Calculated properties

r²SCAN gives mercury telluride [No. 15] an E$_f$ of -0.2 eV/atom. In experiments on HgTe (cubic, F-43m), the formation enthalpy is -32.2 kJ/mol (298 K).

r2SCAN+rVV10 gives K$_2$Sn$_2$O$_3$ [No. 199] a bulk modulus B of 30 GPa, a G of 21 GPa and a modulus of elasticity in tension of 50 GPa.

r2SCAN+rVV10 gives beta-palladium hydride a magnetic moment of 0.0 Bohr magnetons per atom.

r²SCAN predicts that CsCuCdS$_2$ [No. 119] has a cell volume per atom of 25 Å³/atom.

r2SCAN+U predicts that K$_4$Mn$_3$F$_{11}$ [No. 99] has a maximum magnetic moment on an individual atom of 4.21 μ_B, a magnetisation μ$_{0M}$ of 0.16 T and a min(E$_{non}$-FM) − E$_{FM}$ of -28 meV per magnetic atom.

WC predicts that LaAl2Ge2 [P-3m1] (remark: doubtful: it includes the strain energy of another functional's geometry) has an E$_f$ of -0.5 eV/atom.

PET-OMAD-S (machine-learned potential) gives beta-strontium disilicide a cell volume per atom of 22 Å³/atom. Measurements on it find a volume of 22.63 Å³/atom (diffraction).

r2SCAN+U predicts that LiMnCrO3 [C2] has a maximum magnetic moment on an individual atom of 4.19 μ_B, a magnetisation μ$_{0M}$ of 0.61 T and a min(E$_{non}$-FM) − E$_{FM}$ of -61 meV per magnetic atom.